Simulation summary

crystal; space group; case; method; result; observed
Fe2Ge; Pbcm, orthorhombic; -; r²SCAN; "largest atomic moment 2.79 μB; magnetisation 1.53 T; size of the spin polarisation at Fermi level 58 %; lead of parallel spins over the best other order 26 meV per magnetic atom"; -
SrLa4Ti4O15; P3c1, trigonal; -; DD-RSH-CAM with spin-orbit coupling; calculated excess of the least direct gap over the band gap by DD-RSH-CAM 0.07 eV; -
HgIn2NbF6; P-3, trigonal; -; r2SCAN+rVV10; net moment 0.00 μB/atom; -
alpha-Zr; P63/mmc, hexagonal; -; GGA-PBEsol; "elastic constant C13 73.21 GPa; elastic constant C33 172.9 GPa; elastic constant C44 22.15 GPa; Poisson's ratio (Hill average) 0.358; longitudinal speed of sound in a polycrystal 4.560 km/s; transverse speed of sound in a polycrystal 2.146 km/s"; C13 67 GPa (experimental value quoted from Landolt-Börnstein), C33 164.9 GPa (α, hcp, single crystal, 292.85 K, adiabatic), C44 32.1 GPa (hexagonal, single crystal, 298 K), Poisson's ratio 0.34 (polycrystal, crystal bar), longitudinal speed of sound 4.65 km/s (polycrystal, 293 K), transverse speed of sound 2.25 km/s (polycrystal, 293 K)
ScMoB4; Cmmm, orthorhombic; -; r²SCAN; "density 5.16 g/cm³; energy above competing phases 131 meV/atom; cohesive energy 6.38 eV/atom; states at Fermi level 0.06 per eV per atom"; -
L10 TiAl; -; at p = 4 GPa; GGA-PBE; "density of states within about 0.2 eV of the Fermi level 0.890 states/eV per atom; mean Fermi velocity 3.746 10⁵ m/s"; -
CuAlSiSe4; P222, orthorhombic; -; HSEsol; volume 22.2 Å³/atom; -
CsAgCl3; I4/mcm, tetragonal; -; r²SCAN; "density 4.15 g/cm³; cohesive energy 2.83 eV/atom; states at Fermi level 0.20 per eV per atom"; -
HoBi2O4I; P4/mmm, tetragonal; -; r²SCAN; volume 18.4 Å³/atom; volume 18.15 Å³/atom (diffraction)
rhombohedral Sb; R-3m, rhombohedral; (0001) plane strained biaxially by +1%; GGA-PBEsol; volume 30.2 Å³/atom; unstrained Sb (R-3m): volume 30.21 Å³/atom (299 K, diffraction)
LiPt3Zn2H; P4/mmm; -; GGA-PBEsol; phonon-limited resistivity at 300 K 4.1 μΩ cm; -
PbTe; P63/mmc; -; HSE; calculated least direct gap 0.94 eV; PbTe (rocksalt, Fm-3m): smallest direct gap 0.32 eV (300 K, direct)